Simulation summary

Compound	Symmetry	System	Theory	Remark	Result	lab value
SrCu2Ga	R-3m	-	r2SCAN	-	ratio of the two largest principal plasma energies (smaller/larger) 1	-
NaBiSe2	R-3m, #166	-	PET-OMAD-S (machine-learned potential)	-	G_VRH 21.38 GPa; VRH-averaged elastic modulus E 53.50 GPa; C11 68.51 GPa; C12 20.35 GPa; C13 23.48 GPa; C33 52.53 GPa	-
Bi2O3	P-3m1	-	r2SCAN	-	electronic part of the relative permittivity (εel) 7.66	-
nickel subsulphide (Ni3S2)	Cmcm, #63	-	PBEsol+DMFT at 600 K with a fixed double counting	-	proportion of states on the magnetic ions at the poorer edge of the DMFT band gap, defined as 0 if the gap is absent or set by a broad band 0.0 %	-
ordered Ge0.5Si0.5O2	I-4, #82	-	PBEsol	doubtful	harmonic mean of the directional hole effective masses 5.428 m0	-
gray antimony (Sb)	-	at 0.5 GPa	PBEsol	-	cell volume per atom 29.5 Å^3/atom	Sb (R-3m) at ambient pressure: volume = 30.20 Å³/atom (diffraction)
M'-YTaO4	P2/c	-2.4% biaxial strain in the (001) plane	PET-OMat-S (machine-learned potential)	-	energy difference ΔE with respect to the unstrained lattice 11.03 meV/atom; half-trace of the in-plane stress tensor (compression negative) -6.172 GPa	-
HfWC	P3m1	-	LDA	-	E_f -0.46 eV per atom	-
beryllium polyphosphate (BeP2O6)	C2, #5	-	r2SCAN	-	electronic part of the relative permittivity (εel) 2.16	-
B2NAs	P-3m1	-	rVV10	-	cell volume per atom 11.9 Å^3/atom	-
ordered Sn0.25Ge0.625Si0.125	Pm, #6	+3% [100] uniaxial strain	PBE+D3(BJ)	-	energy difference ΔE with respect to the unstrained lattice 6.081 meV/atom; uniaxial stress (+ tensile, − compressive) 2.611 GPa	-
C49 titanium disilicide	Cmcm, #63	biaxial ε∥ = +1.5%, (010) plane	AM05	-	calculated VBM–CBM gap 0.00 eV	unstrained TiSi2 (C49, Cmcm): band gap = 0 eV (metallic, no gap)